Simulation summary

HfTiB2 (P4/mmm) was studied in PET-OMat-S (machine-learned potential) (remark: without LO-TO splitting), where its maximum zone-center phonon frequency (no LO-TO splitting) equals 613 cm^-1. As measured, unstrained BN (hexagonal, AA' stacking, P63/mmc) has a highest zone-centre phonon of 1367 cm⁻¹ (infrared spectroscopy). wurtzite BN (+1% biaxial strain in the (10-10) plane) was studied in non-SCC DFTB (tight binding) (remark: without LO-TO splitting), where its maximum zone-center phonon frequency (no LO-TO splitting) equals 942 cm^-1. TaWMo₂ (P2/m, monoclinic) was studied in EAM (force field) (remark: without LO-TO splitting), where its maximum zone-center phonon frequency (no LO-TO splitting) equals 255 cm^-1. Na2Ag2Br3Cl (P4/mmm) was studied in r²SCAN (remark: without LO-TO splitting), where its maximum zone-center phonon frequency (no LO-TO splitting) equals 192 cm^-1.